alpha-Sr2CrO4 (space group I4/mmm) / r²SCAN+DMFT at 600 K, paramagnetic / instantaneous on-site magnetic moment m<sub>inst</sub> (DMFT): 2.311 μB / long-time μ<sub>loc</sub> (DMFT): 1.83 μB / DMFT spectral gap in the paramagnetic state: 0.0 eV [experimental value: Sr2CrO4 (I4/mmm): band gap = 0.3 eV (film, in-plane optical conductivity)]